Au3Cu (P63/mmc) was studied in PBEsol, where its mean density of states in a window of roughly ±0.2 eV centred on E_F equals 0.285 states/eV per atom. AgMg2GaSe4 (I-42m) was studied in AMSET without the carriers' screening of phonons (r2SCAN's bands fitted to HSE06's, with spin-orbit coupling), where its p-type carrier mobility at 900 K computed with AMSET equals 2 cm2/V·s, its (S²σ)_max for hole doping (AMSET, T = 900 K) equals 5.4 μW/(cm K²), its Seebeck coefficient calculated with AMSET at 900 K and a hole concentration of 10¹⁹ cm⁻³ equals 568 uV/K, its figure of merit zT at 900 K and optimal hole doping, using an assumed value of κ_l equals 0.39, its AMSET hole mobility along the second-best axis at 900 K equals 2 cm2/V·s and its Fröhlich scattering rate for holes in the pristine material at 900 K equals 446.0 per ps. HoErGeBr2 (P3m1, trigonal) was studied in r2SCAN+rVV10 shifted to the HSE06 gap, where its static index of refraction (electronic only) equals 3.37, its high-frequency dielectric constant equals 11.4, its optical constant n at 589 nm equals 2.56, its birefringence in the long-wavelength limit equals 1.015, its optical anisotropy Δn (589 nm) equals 0.625 and its direct absorption edge (α = 1 μm⁻¹) equals 0.92 eV. Hole transport in La2BiInO7 (Imma, orthorhombic) was studied in r2SCAN + SOC, where its max. power factor/τ (T = 300 K) equals 6.0 ×10¹⁰ W/(m K² s), its max. power factor/τ (T = 600 K) equals 13 ×10¹⁰ W/(m K² s) and its max. power factor/τ (T = 900 K) equals 16 ×10¹⁰ W/(m K² s). monoclinic copper germanium sulphide was studied in r2SCAN+D4, where its calculated lowest direct bandgap equals 0.48 eV. Experimentally, Cu2GeS3 (Cc) has a band gap of 1.65 eV (powder, 295 K, quantum-efficiency edge). CoGaGe2 (Cmcm, orthorhombic) was studied in r2SCAN, where its E_f equals 0.1 eV/atom. Li2TlCrF6 (C2/c, monoclinic) was studied in r2SCAN+U, where its Curie–Weiss temperature equals 0.94 K. Sr4Sb2O (I4mm, tetragonal) ((001) biaxial strain, ε = -1.2%) was studied in DD-RSH-CAM, where its calculated VBM–CBM gap equals 1.8 eV. Ca2CoPt4Ge3 (P-4m2, tetragonal) was studied in r2SCAN, where its density of states at the Fermi level with spin-orbit coupling equals 0.56 per eV per atom. Within r2SCAN, LiPd4HgP (P4/mmm, tetragonal) is found to have a spectral reflectance R(λ) at 450 nm of 49 %, a spectral reflectance R(λ) at 550 nm of 57 %, a spectral reflectance R(λ) at 633 nm of 61 % and a spectral reflectance R(λ) at 650 nm of 61 %. Within PBEsol, ordered HgS0.25Se0.25Te0.5 (I-42m, tetragonal) ([110] axis strained by +2.4%, remaining dimensions unchanged) is found to have a minimum optical phonon frequency ω_min at the Γ point (imaginary modes negative) of 18.89 cm⁻¹. Within r2SCAN+rVV10 shifted to the HSE06 gap, BiScIn2S6 (P2_1/m, monoclinic) is found to have a calculated energy difference ΔE (absorption onset minus band gap) of 0.27 eV, a direct absorption edge (α = 10 μm⁻¹) of 3.14 eV, an α_dir(589 nm) of 0.00 per μm and an ideal solar cell efficiency for a 0.5 μm thick absorber with direct absorption only of 7.1 %. tetrachloroplumbane (C2/c, monoclinic) (at p = 1.5 GPa) was studied in G0W0+BSE, where its E_b^exc of the direct-exciton ground state equals 0.858 eV, its lowest dipole-allowed exciton energy equals 3.043 eV and its BSE refractive index at 589 nm equals 2.050. Within r2SCAN, Zr2Mn3Al (P6_3/mmc, hexagonal) is found to have an absolute value of eQV_zz/h at the manganese nucleus of 22.1 MHz, a frequency of the uppermost Mn NQR line of 6.42 MHz, an EFG tensor eigenvalue V_zz for Al of -0.81 ×10²¹ V/m², an EFG asymmetry parameter η at the Al site of 0.11, an absolute value of eQV_zz/h at the aluminum nucleus of 2.88 MHz and a frequency of the uppermost Al NQR line of 0.863 MHz. In2GeS4 (C2/m, monoclinic) was studied in r2SCAN + SOC (remark: The undoped crystal's own electrons and holes change the coefficient by 10 μV/K or more up to 10¹⁹ per cm³ at 900 K, and the second set's often at heavier doping and lower temperature too. Those values hang on the gap, and on giving electrons and holes the same relaxation time. r2SCAN usually makes a gap too narrow. HSE06 gives these bands a gap of 1.15 eV), where its intrinsic thermopower along the most conductive direction at 600 K equals -86 uV/K, its intrinsic thermopower along the most conductive direction at 900 K equals -31 uV/K, its undoped Seebeck coefficient along the second-best conducting direction at 600 K equals 72 uV/K, its undoped Seebeck coefficient along the second-best conducting direction at 900 K equals 43 uV/K, its Seebeck coefficient α without doping (third most conductive axis, T = 600 K) equals -566 uV/K and its Seebeck coefficient α without doping (third most conductive axis, T = 900 K) equals -408 uV/K. Ti3Mn2Ga3 (P-62m, hexagonal) was studied in r2SCAN, where its minimum Ti–Mn interatomic distance equals 2.57 Å and its minimum Mn–Ga interatomic distance equals 2.61 Å.